monoclinic SiO2 in Cc, (010) surface, d_slab = 12.8 Å; PBEsol+D3(BJ); calculated minimum direct band gap: 1.845 eV; vs experiment: bulk SiO2 (P42/mnm): optical gap = 8.75 eV (single crystal, 290 K, optical absorption threshold)
rock-salt ZnO; LDA (VWN); calculated minimum direct band gap: 2.281 eV; vs experiment: ZnO (P63mc): band gap = 3.2 eV (300 K)
trigonal Mg5ZnO6 in P31m, +3% (10-10) biaxial strain, out-of-plane dimension fixed; HSE06@PBE; calculated minimum direct band gap: 4.451 eV
rock-salt MgS in Fm-3m, +2% (001) biaxial strain, out-of-plane dimension fixed; HSE06@PBE; calculated minimum direct band gap: 4.599 eV